N has no positive first electron affinity: its atomic anion is unbound.

The first electron affinity of the O atom is 141 kJ/mol.

In the gas phase, F has a first electron affinity of 328 kJ/mol as a free atom.

What is the first electron affinity of Ne? It is zero or negative, since the atom doesn't bind an extra electron.